Computed values

formula, symmetry, experimental value, functional, remark, highest zone-center phonon frequency [cm-1]
wurtzite ZnO, P63mc, "highest zone-centre phonon 551.7 cm⁻¹ (single crystal, 10 K, inelastic neutron scattering)", Tersoff (force field), without LO-TO splitting, 662
Be1 O4 W1, F4̄3m, -, PBEsol, without LO-TO splitting, 1084
C1 Se3 Zn1, R3̄c, -, PBEsol, without LO-TO splitting, 783
cubic perovskite CsCaF₃, Pm3̄m, -, PBEsol, without LO-TO splitting, 368